DFT results

compound  symmetry  system  functional  remark  result  experiment
rock-salt HfC  Fm-3m, #225  -  r2SCAN meta-GGA  -  DOS within ~0.2 eV of E_F 0.122 states/eV per atom; direction-averaged Drude plasma frequency 3.670 eV; bulk resistivity × MFP, directional mean 27.98 10⁻¹⁶ Ω m²  -
Al1 O2 Pd1  R-3m, #166  -  r2SCAN meta-GGA  -  computed electronic band gap 0.00 eV  -
Ru1 Si1 W1  F-43m, #216  -  r2SCAN meta-GGA  -  isotropic aggregate V_P 5.805 km s⁻¹; shear sound speed (polycrystalline) 2.895 km s⁻¹; θ_D from the mean sound velocity 382.2 K  -
Ge3 Te5 Tl4  P1, #1  -  r2SCAN+rVV10  -  formation energy -0.14 eV atom⁻¹  -
Cd1 Pb2 S2 Se1  I4/mmm, #139  -  PET-OMAD-S (machine-learned potential)  -  formation energy -0.51 eV atom⁻¹  -
Ba2YBiO6  R-3  -  r2SCAN meta-GGA  -  density 7.00 g cm⁻³; formation energy with respect to competing phases -92 meV/atom; cohesive energy (E_coh) 5.43 eV atom⁻¹  -
Ho1 N2 Zr1(10-14) surface  R-3m, #166  -  RPBE  -  RPBE-calculated carbon adsorption energy ΔE_C* 3.04 eV  -
TaCoC  Pnma  -  r2SCAN meta-GGA  -  density 13.64 g cm⁻³; formation energy with respect to competing phases 301 meV/atom; cohesive energy (E_coh) 6.92 eV atom⁻¹; density of states at the Fermi energy 0.17 per eV per atom  -
I2 Sr1  P63/m, #176  -  r2SCAN+rVV10  -  formation energy -1.91 eV atom⁻¹  I2 Sr1 (I2 Sr1 type): formation enthalpy -561 kJ/mol, or -1.94 eV/atom
Be1 Ge1 V1  P63/mmc, #194  -  r2SCAN meta-GGA  -  density 5.95 g cm⁻³; formation energy with respect to competing phases 118 meV/atom; cohesive energy (E_coh) 4.30 eV atom⁻¹; density of states at the Fermi energy 0.16 per eV per atom  -
PbCl4  I-43m  -  DFT (PBE)  -  average volume per atom 54.0 Å³/atom  PbCl4 (C2/c): volume 30.40 Å³/atom (150 K, diffraction)
I3 N1 Na2 Sr2  R-3m, #166  -  r2SCAN meta-GGA  -  density 4.34 g cm⁻³; formation energy with respect to competing phases 42 meV/atom; cohesive energy (E_coh) 3.14 eV atom⁻¹  -
LuAlTeO6  P312  -  HSE06 hybrid DFT  -  computed electronic band gap 5.38 eV  -
Sr3Au3Sb4  I-43d  -  DFT (PBE)  -  magnetic moment 0.00 μ_B/atom  -
Ba1 Si4  I4/mmm, #139  -  DFT-LDA  doubtful  DOS within ~0.2 eV of E_F 0.381 states/eV per atom  -
hexagonal Li3P  P63/mmc  +1.5% biaxial strain in the (11-20) plane, other dimensions held  r2SCAN meta-GGA  -  directional harmonic mean hole mass ⟨1/m_h*⟩⁻¹ 0.627 m_e  -